Mg4TeSe3 [Pmn21], ion: Mn2+, site: Mg by a hybrid's calculation of manganese's light (HSE06 ΔSCF on r2SCAN+U's structure, scaled to measurement) -> photon energy of Mn(II) emission 2.166 eV
SrPtSi4O10 [P4/ncc, no. 130], ion: Mn2+, site: Sr by a hybrid's calculation of manganese's light (HSE06 ΔSCF on r2SCAN+U's structure, scaled to measurement) -> photon energy of Mn(II) emission 2.65 eV